{"compound": "orthorhombic BaTeS2", "space_group": "Imm2, orthorhombic", "method": "r²SCAN+rVV10", "remark": "without LO-TO splitting", "maximum zone-center phonon frequency (no LO-TO splitting) [cm^-1]": 355}
{"compound": "In3GaBi4", "space_group": "I-42m", "system": "on the lattice of In3GaSb4", "method": "DFT-LDA", "DOS within ~0.2 eV of EF [states/eV per atom]": 0.049}
{"compound": "tetragonal Ca2CoNi3As4", "space_group": "P-4m2, tetragonal", "method": "r2SCAN meta-GGA", "unsigned quadrupole coupling constant (QCC) of Co [MHz]": 47.6, "highest ν_NQR(Co) [MHz]": 10.2}
{"compound": "tetragonal La12Y3Sc", "space_group": "P4/mmm, tetragonal", "method": "r2SCAN meta-GGA", "formation energy [eV/atom]": 0.01}
{"compound": "orthorhombic Sm3Ir2Si2", "space_group": "Cmcm, orthorhombic", "system": "neutral Ir vacancy (V(Ir)), site 4c at 0 0.32 0.25, Ir-rich", "method": "r2SCAN meta-GGA", "ΔEf without atomic relaxation [eV]": 2.66, "change in total magnetization ΔM (4f moments not counted) [μB]": 0.0}
{"compound": "Cs6Cl5F", "space_group": "C2/m", "method": "HSE06 hybrid DFT", "calculated band gap Eg [eV]": 6.26}
{"compound": "orthorhombic BaSrPt2Ge6", "space_group": "Amm2, orthorhombic", "system": "-1% uniaxial strain along [001]", "method": "rev-vdW-DF2", "atomic volume [Å^3/atom]": 22.0}
{"compound": "monoclinic ZrTiTe4", "space_group": "P2/m, monoclinic", "method": "r²SCAN+rVV10", "degree of current spin polarization (negative when minority-spin dominated) [%]": 0.00, "rms electron velocity at the Fermi level [10⁵ m/s]": 4.03, "smallest principal plasma frequency [eV]": 1.59, "ρλ product [10⁻¹⁶ Ω m²]": 43.9, "minimum ρλ over the transport axes [10⁻¹⁶ Ω m²]": 33.3, "ρλ figure of merit along the least favorable axis [10⁻¹⁶ Ω m²]": 80.2}
{"compound": "PuGa3", "space_group": "P63/mmc", "method": "r2SCAN meta-GGA", "formation energy [eV/atom]": -0.47}
{"compound": "triclinic NiFe2SiO6", "space_group": "P-1, triclinic", "method": "r²SCAN+U", "energy above the lowest-energy combination of other phases [meV per atom]": 49}
{"compound": "rhombohedral Ta2CTe2", "space_group": "R-3m, rhombohedral", "method": "r²SCAN+rVV10", "wavelength of the reflectance dip [nm]": 570, "reflectance at the dip [%]": 32}
{"compound": "tetragonal MgSO4", "space_group": "I41/amd, tetragonal", "method": "PET-OMAD-S (machine-learned potential)", "atomic volume [Å^3/atom]": 10.2, "experiment": "MgSO4 (Pnma): volume = 11.35 Å³/atom (293 K, diffraction)"}